Simulation summary

1T-HfSe2 (P-3m1)
functional: HSE06+D3(BJ)
calculated smallest direct gap: 2.241 eV
expt.: smallest direct gap = 2.02 eV (1T, reflectivity)

In4SnS8 (R3m)
functional: r2SCAN
field gradient Vzz (Sn): 4.03 ×10²¹ V/m²
field gradient's asymmetry (Sn): 0.00